* Sc3Pt5 in P4/mmm, no. 123: DFT-PBE total magnetic moment per atom 0.00 Bohr magnetons per atom
* bcc K, -1.6% biaxial strain in the (110) plane: DFT-PBEsol room-temperature resistivity 5.3 μΩ cm [lab value: unstrained K (Im-3m): resistivity 6.29 μΩ cm (273 K, electrical conductivity)]
* MnI2 in I-42d: r2SCAN+U+rVV10 calculated density 4.39 g/cm³ [lab value: MnI2 (hexagonal, P-3m1): density 5.04 g/cm³ (298 K)]
* MgZn2BeTe4 in I-42m: HSEsol ΔH_f -0.65 eV per atom
* ordered W0.5Mo0.5Te2, isolated sheet: DFT-HSE06 electron affinity (EA) 3.62 eV
* NaBeAs in P-6m2, no. 187: DFT-r2SCAN calculated density 3.11 g/cm³, decomposition energy (negative if stable) 24 meV per atom, E_coh per atom 3.09 eV per atom [lab value: NaBeAs (Ni2In type, P63/mmc): density 3.16 g/cm³ (directly measured density)]
* K2ZnPb in Cmcm, no. 63: r2SCAN with spin-orbit coupling signed inversion gap at the r2SCAN level (positive if normal, negative if inverted) 0.76 eV
* CaPdCu2Zn2 in Amm2, no. 38: DFT-r2SCAN calculated density 6.90 g/cm³, decomposition energy (negative if stable) 9 meV per atom, E_coh per atom 3.19 eV per atom, electronic DOS g(E_F) 0.38 per eV per atom
* ordered CdTe0.5Se0.5 in R3m, no. 160: DFT-HSE06 calculated bandgap 1.03 eV
* zinc-blende CdTe in F-43m, -1% biaxial strain in the (001) plane: DFT-PBEsol calculated density 5.865 g/cm³, nearest-neighbor distance averaged over all atoms 2.805 Å, shortest Te–neighbor distance in the first coordination shell 2.805 Å, first-shell Te bond distance (max.) 2.805 Å, strain perpendicular to the (001) plane 1.344 % [lab value: unstrained CdTe (F-43m): density 5.85 g/cm³ (polycrystal, hot-pressed)]
* ThZnAsN in R-3m: DFT-r2SCAN calculated density 8.37 g/cm³, decomposition energy (negative if stable) -163 meV per atom, E_coh per atom 5.08 eV per atom
* Sc2RuIr in Fm-3m, no. 225: DFT-r2SCAN calculated density 9.71 g/cm³, E_coh per atom 6.26 eV per atom, electronic DOS g(E_F) 0.46 per eV per atom
* M'-LuTaO4 in P2/c, no. 13: r2SCAN+rVV10 average volume per atom 11.7 A^3/atom [lab value: volume 11.92 Å³/atom (diffraction)]
* GeNbS2 in P-6m2, no. 187: DFT-r2SCAN average volume per atom 18.9 A^3/atom
* TlGa(BO3)2 in R-3, no. 148: DFT-r2SCAN ΔH_f -2.03 eV per atom
* KNb(AsO4)2 in Pnma, no. 62: r2SCAN+rVV10 calculated density 3.92 g/cm³, decomposition energy (negative if stable) 13 meV per atom, E_coh per atom 5.01 eV per atom